Ag4SF3 (space group P2/c) by r²SCAN -> intensity reflection coefficient at 450 nm 17 %, intensity reflection coefficient at 550 nm 16 %, intensity reflection coefficient at 633 nm 16 %, intensity reflection coefficient at 650 nm 15 %
Li₄SnSe₄ (space group #62) by r²SCAN -> me* 0.86 m0
Gd₂GeWO₈ (space group #82) by HSE -> calculated direct band gap 4.81 eV, calculated band-gap energy (incl. SOC) 4.57 eV
Zr₃TiAl₈ (space group #160) by r²SCAN -> ρλ along the worst axis 65.9 ×10⁻¹⁶ Ω m²
ZrVSi₂O₇ (space group #5), at T = 600 K by r2SCAN+U -> median mean free path Λ of thermal energy carriers 18 nm, v_median of heat-carrying phonons 3.7 km/s, median lifetime of the phonons responsible for heat conduction 4.4 ps
LiHSe (lithium hydrogen selenide) (space group #160) by GGA-PBEsol -> formation energy from the elements -0.58 eV per atom
Ca2GaSnN3 (space group P21/c) by r²SCAN -> mass density 4.95 g/cm3, decomposition energy ΔEd (compound minus competing phases) 45 meV per atom, energy of cohesion 4.25 eV per atom
AgSeS (space group P2/m) by r²SCAN -> ε2^inter(3 eV) 2.6, ε2^inter(5 eV) 5.8
BiNbO₄ (bismuth niobate) (space group #36), -1.5% (001) biaxial strain by HSE -> calculated Eg 3.85 eV; vs experimental value: BiNbO4 (Pnna): optical gap 3.08 eV (at an unstated temperature, by diffuse reflectance, on a polycrystal)
Cu₂Si (space group #63) by r²SCAN -> elastic constant C44 50.3 GPa, elastic constant C55 64.5 GPa, elastic constant C66 86.2 GPa
Ba₃CaS₄ (space group #123) by GGA-PBEsol -> minimum optical phonon frequency ω_min at the Γ point (imaginary modes negative) 43.98 cm⁻¹, average electronic part of the relative permittivity 5.055, long-wavelength index of refraction (isotropic average) 2.248, ne − no 0.004
Al₂GaB₂P₅ (space group #8), +4.5% uniaxial deformation along [010] by GGA-PBEsol -> atomic volume 16.9 Å³/atom